Simulation summary

At the DFT-LDA level, L12 Pt3Pb (Pm-3m) shows a minimum optical phonon frequency ω_min at the Γ point (imaginary modes negative) of 86.22 cm-1, an isotropically averaged linear thermal expansion coefficient (TEC) at 300 K of 11.73 ppm/°C, a mean Gruneisen parameter ⟨γ⟩ (300 K) of 3.168, a molar heat capacity at constant pressure and 300 K of 101.80 J/(mol K) and a S(298.15 K) of 184.52 J/(mol K).
At the PET-MAD, harmonic, at constant volume, on a structure that the potential relaxed and DFT didn't level, BiBeCl5 (C2/c) shows a harmonic heat capacity at 298 K by a learned potential of 156.1 J/(mol K).
At the GGA-PBEsol level, rock-salt PbSe (Fm-3m) shows an isotropically averaged linear thermal expansion coefficient (TEC) at 300 K of 19.77 ppm/°C, a mean Gruneisen parameter ⟨γ⟩ (300 K) of 2.218, a molar heat capacity at constant pressure and 300 K of 51.08 J/(mol K) and a S(298.15 K) of 101.62 J/(mol K). Measurements on PbSe (Fm-3m) find a linear thermal expansion coefficient of 19 10⁻⁶/K (298 K), a Grüneisen parameter of 2 (powder, 298 K, thermodynamic), a heat capacity of 50.2 J/(mol K) and a standard entropy of 106.7 J/(mol K) (298.15 K, second-law value extrapolated from high temperature, electrochemical cell EMF).
According to PET-OMat, quasi-harmonic to first order, at constant pressure (on a structure that the potential relaxed and DFT didn't), delafossite NdCuO2 has a Cp at 300 K (MLIP) of 84.4 J/(mol K).
According to r²SCAN, harmonic, at constant volume, CsIrS2 (P63/mmc) has a molar heat capacity at constant volume at 298 K (harmonic, r²SCAN) of 90.4 J/(mol K).
According to PBEsol, harmonic, Na5AgTe3 (P3m1) (element: Ag) has an upper bound over lower bound of the lowest phononic bandgap from DFT-PBEsol (taken as 1 without a gap) of 1.14, a harmonic ZPVE at the GGA-PBEsol level of 21.2 meV per atom, a harmonic lattice entropy at 298 K from PBEsol phonons of 395.1 J/(mol K), a constant-volume heat capacity at 298 K (PBEsol, harmonic approximation) of 217.8 J/(mol K), a phonon band centre of the Ag sublattice (DFT-PBEsol) of 45 cm-1 and an Ag RMS thermal displacement per Cartesian direction at 298 K from PBEsol of 0.216 Å.
According to PET-OMAD-S (machine-learned potential), ordered CdTe0.25Se0.75 (P-43m) has an isotropically averaged linear thermal expansion coefficient (TEC) at 300 K of 3.941 ppm/°C, a mean Gruneisen parameter ⟨γ⟩ (300 K) of 0.417, a molar heat capacity at constant pressure and 300 K of 48.38 J/(mol K) and a S(298.15 K) of 88.72 J/(mol K).
At the GGA-PBEsol level, NbVN2 (P-6m2) shows a S(298.15 K) of 50.96 J/(mol K).
At the PBEsol, harmonic level, La2MgNiO6 (R-3) (element: Ni) shows an upper bound over lower bound of the lowest phononic bandgap from DFT-PBEsol (taken as 1 without a gap) of 1.17, a harmonic ZPVE at the GGA-PBEsol level of 62.9 meV per atom, a harmonic lattice entropy at 298 K from PBEsol phonons of 204 J/(mol K), a constant-volume heat capacity at 298 K (PBEsol, harmonic approximation) of 195 J/(mol K), a phonon band centre of the Ni sublattice (DFT-PBEsol) of 369 cm-1 and a Ni RMS thermal displacement per Cartesian direction at 298 K from PBEsol of 0.060 Å.
According to GGA-PBEsol, In2GaP2As (I-4m2) has a minimum optical phonon frequency ω_min at the Γ point (imaginary modes negative) of 53.74 cm-1, an isotropically averaged linear thermal expansion coefficient (TEC) at 300 K of 4.982 ppm/°C, a mean Gruneisen parameter ⟨γ⟩ (300 K) of 0.646, a molar heat capacity at constant pressure and 300 K of 137.52 J/(mol K) and a S(298.15 K) of 196.80 J/(mol K).
At the PET-OMAD-S (machine-learned potential) level, CaPbS2 (P4/mmm) shows an isotropically averaged linear thermal expansion coefficient (TEC) at 300 K of 16.73 ppm/°C, a mean Gruneisen parameter ⟨γ⟩ (300 K) of 1.750, a molar heat capacity at constant pressure and 300 K of 97.56 J/(mol K) and a S(298.15 K) of 148.28 J/(mol K).
According to a learned potential, harmonic, on a structure that the potential relaxed and DFT didn't, Rb2Ge2O3 (I213) has an ω_upper/ω_lower of the lowest phonon gap (MLIP, 1 if none) of 1.05, a ZPE (MLIP) of 44.1 meV per atom and a vibrational entropy at 298 K from a machine-learning potential of 215.6 J/(mol K).
At the GGA-PBE level, zinc blende boron phosphide (BP) (at 20 GPa) shows an isotropically averaged linear thermal expansion coefficient (TEC) at 300 K of 1.667 ppm/°C, a mean Gruneisen parameter ⟨γ⟩ (300 K) of 0.551, a molar heat capacity at constant pressure and 300 K of 27.12 J/(mol K) and a S(298.15 K) of 18.196 J/(mol K). Experimentally, BP (F-43m) at ambient pressure has a heat capacity of 29.6 J/(mol K) (300 K). Experimentally, BP (zinc blende, F-43m) at ambient pressure has a linear thermal expansion coefficient of 3.2 10⁻⁶/K (300 K, single-crystal XRD plus neutron powder diffraction). Experimentally, BP (zincblende, F-43m) at ambient pressure has a standard entropy of 26.8 J/(mol K) (298.15 K).
According to PET-OMAD-S (machine-learned potential), diamond-cubic germanium (Ge) has an isotropically averaged linear thermal expansion coefficient (TEC) at 300 K of 5.208 ppm/°C, a mean Gruneisen parameter ⟨γ⟩ (300 K) of 0.586, a molar heat capacity at constant pressure and 300 K of 23.24 J/(mol K) and a S(298.15 K) of 32.96 J/(mol K). As measured, Ge (Fd-3m) has a linear thermal expansion coefficient of 6 10⁻⁶/K (diamond (A4), mean value), a Grüneisen parameter of 0.72 (298 K), a heat capacity of 23.4 J/(mol K) (cubic, single crystal) and a standard entropy of 31.1 J/(mol K) (298.15 K, evaluated compilation).
According to DFT-LDA, antifluorite magnesium silicide (Mg2Si) has an isotropically averaged linear thermal expansion coefficient (TEC) at 300 K of 13.59 ppm/°C, a mean Gruneisen parameter ⟨γ⟩ (300 K) of 1.341, a molar heat capacity at constant pressure and 300 K of 68.31 J/(mol K) and a S(298.15 K) of 75.45 J/(mol K). As measured, it has a linear thermal expansion coefficient of 11.5 10⁻⁶/K (300 K), a Grüneisen parameter of 1.32 (high-temperature value, thermal expansion), a heat capacity of 67.84 J/(mol K) (C1, 298 K) and a standard entropy of 18 cal/(mol K) (298 K).
According to PET-OMAD-S (machine-learned potential), Li2PdSb (F-43m) has a minimum optical phonon frequency ω_min at the Γ point (imaginary modes negative) of 135.4 cm-1, an isotropically averaged linear thermal expansion coefficient (TEC) at 300 K of 19.48 ppm/°C, a mean Gruneisen parameter ⟨γ⟩ (300 K) of 1.732, a molar heat capacity at constant pressure and 300 K of 92.52 J/(mol K) and a S(298.15 K) of 122.76 J/(mol K).